Simulation summary

## Fe5PdPt6 [Cmmm, no. 65]
DFT-r2SCAN results
electric field gradient Vzz at Pd: 3.22 ×10²¹ V/m²
ηQ(Pd): 0.90
Pd NQCC (absolute value): 51.3 MHz
highest NQR transition frequency for Pd: 13.8 MHz

## MgSO4 [Pmn2_1, no. 31]
DFT-r2SCAN results
electric field gradient Vzz at Mg: -1.03 ×10²¹ V/m²
ηQ(Mg): 0.80
Mg NQCC (absolute value): 4.96 MHz
highest NQR transition frequency for Mg: 1.36 MHz
electric field gradient Vzz at S: -2.62 ×10²¹ V/m²
ηQ(S): 0.01
experimental value: MgSO4 (Cmcm): field gradient asymmetry = 0.91 (for S, by solid-state NMR)

## Y2Pt4AgGa3 [P-4m2, no. 115]
DFT-r2SCAN results
electric field gradient Vzz at Y: 5.87 ×10²¹ V/m²
ηQ(Y): 0.08
electric field gradient Vzz at Ag: -4.95 ×10²¹ V/m²
ηQ(Ag): 0.00

## SrAg2Sn2 [C2/m, no. 12]
DFT-r2SCAN results
electric field gradient Vzz at Sr: 1.28 ×10²¹ V/m²
ηQ(Sr): 0.09
Sr NQCC (absolute value): 9.45 MHz
highest NQR transition frequency for Sr: 1.57 MHz
electric field gradient Vzz at Ag: -0.95 ×10²¹ V/m²
ηQ(Ag): 0.98

## La3Pd3Si [C2/m]
DFT-r2SCAN results
electric field gradient Vzz at Si: 1.31 ×10²¹ V/m²
ηQ(Si): 0.54

## B20 NiSi
DFT-r2SCAN results
electric field gradient Vzz at Ni: 0.72 ×10²¹ V/m²
ηQ(Ni): 0.00
Ni NQCC (absolute value): 2.81 MHz
highest NQR transition frequency for Ni: 1.40 MHz
electric field gradient Vzz at Si: -1.33 ×10²¹ V/m²
ηQ(Si): 0.00

## HfZn2Ga [P4/mmm]
DFT-r2SCAN results
electric field gradient Vzz at Hf: 0.99 ×10²¹ V/m²
ηQ(Hf): 0.00
Hf NQCC (absolute value): 80.7 MHz
highest NQR transition frequency for Hf: 17.3 MHz
electric field gradient Vzz at Zn: 4.96 ×10²¹ V/m²
ηQ(Zn): 0.18

## BaCaPd2 [Amm2, no. 38]
DFT-r2SCAN results
electric field gradient Vzz at Ba: 1.62 ×10²¹ V/m²
ηQ(Ba): 0.94
Ba NQCC (absolute value): 9.22 MHz
highest NQR transition frequency for Ba: 5.25 MHz
electric field gradient Vzz at Ca: -1.70 ×10²¹ V/m²
ηQ(Ca): 0.51

## VAu3 [P4/mmm, no. 123]
DFT-r2SCAN results
electric field gradient Vzz at V: -0.85 ×10²¹ V/m²
ηQ(V): 0.00
V NQCC (absolute value): 1.07 MHz
highest NQR transition frequency for V: 0.228 MHz

## Fe2Pt3Au [P4/mmm]
DFT-r2SCAN results
electric field gradient Vzz at Fe: 1.81 ×10²¹ V/m²
ηQ(Fe): 0.00

## Sc6Cu5In [Cmmm, no. 65]
DFT-r2SCAN results
electric field gradient Vzz at In: -2.16 ×10²¹ V/m²
ηQ(In): 0.41
In NQCC (absolute value): 40.3 MHz
highest NQR transition frequency for In: 6.62 MHz

## LiMg4Os2H13 [P6_3/mmc, no. 194]
DFT-r2SCAN results
electric field gradient Vzz at Li: -0.27 ×10²¹ V/m²
ηQ(Li): 0.00
Li NQCC (absolute value): 0.257 MHz
highest NQR transition frequency for Li: 0.128 MHz

## Li8PbSn2 [R-3m, no. 166]
DFT-r2SCAN results
electric field gradient Vzz at Pb: -24.4 ×10²¹ V/m²
ηQ(Pb): 0.00
electric field gradient Vzz at Sn: 6.62 ×10²¹ V/m²
ηQ(Sn): 0.00

## C15H11NO2S [P-1]
r2SCAN+rVV10 results
electric field gradient Vzz at N: -7.86 ×10²¹ V/m²
ηQ(N): 0.44
N NQCC (absolute value): 3.89 MHz
highest NQR transition frequency for N: 3.34 MHz
electric field gradient Vzz at S: -34.2 ×10²¹ V/m²
ηQ(S): 0.79

## C12H10Cl2CsN2O4 [P-1, no. 2]
r2SCAN+rVV10 results
electric field gradient Vzz at Cs: 4.12 ×10²¹ V/m²
ηQ(Cs): 0.67
Cs NQCC (absolute value): 0.341 MHz
highest NQR transition frequency for Cs: 0.070 MHz

## La8Ti [I4/mmm, no. 139]
DFT-r2SCAN results
electric field gradient Vzz at Ti: 0.01 ×10²¹ V/m²

## Co4AlGe [Pmc2_1, no. 26]
DFT-r2SCAN results
electric field gradient Vzz at Al: 1.13 ×10²¹ V/m²
ηQ(Al): 0.80
Al NQCC (absolute value): 4.02 MHz
highest NQR transition frequency for Al: 1.10 MHz
electric field gradient Vzz at Ge: 4.94 ×10²¹ V/m²
ηQ(Ge): 0.32

## C6H7IN2S [P-1, no. 2]
r2SCAN+rVV10 results
electric field gradient Vzz at S: -18.9 ×10²¹ V/m²
ηQ(S): 0.93
S NQCC (absolute value): 31.7 MHz
highest NQR transition frequency for S: 18.0 MHz
electric field gradient Vzz at I: 5.33 ×10²¹ V/m²
ηQ(I): 0.97

## SrCu4In2 [I4/mcm, no. 140]
DFT-r2SCAN results
electric field gradient Vzz at Sr: 7.92 ×10²¹ V/m²
ηQ(Sr): 0.00
Sr NQCC (absolute value): 58.4 MHz
highest NQR transition frequency for Sr: 9.73 MHz
electric field gradient Vzz at Cu: -2.78 ×10²¹ V/m²
ηQ(Cu): 0.36

## Fe3Zn4 [P6_3/m, no. 176]
DFT-r2SCAN results
electric field gradient Vzz at Fe: -2.69 ×10²¹ V/m²
ηQ(Fe): 0.51

## Al9Si2O16(BO3) [Cm, no. 8]
DFT-r2SCAN results
electric field gradient Vzz at B: 2.58 ×10²¹ V/m²
ηQ(B): 0.13
B NQCC (absolute value): 2.53 MHz
highest NQR transition frequency for B: 1.27 MHz

## Y4RuGa12 [Im-3m, no. 229]
DFT-r2SCAN results
electric field gradient Vzz at Y: 2.98 ×10²¹ V/m²
ηQ(Y): 0.00
electric field gradient Vzz at Ru: 0.00 ×10²¹ V/m²

## TiPo [P6_3/mmc, no. 194]
DFT-r2SCAN results
electric field gradient Vzz at Ti: -1.72 ×10²¹ V/m²
ηQ(Ti): 0.35
Ti NQCC (absolute value): 10.3 MHz
highest NQR transition frequency for Ti: 2.18 MHz
electric field gradient Vzz at Po: 2.87 ×10²¹ V/m²
ηQ(Po): 0.41

## Tl3BSe3 [P2_1/m, no. 11]
r2SCAN+rVV10 results
electric field gradient Vzz at B: 2.21 ×10²¹ V/m²
ηQ(B): 0.00
B NQCC (absolute value): 2.16 MHz
highest NQR transition frequency for B: 1.08 MHz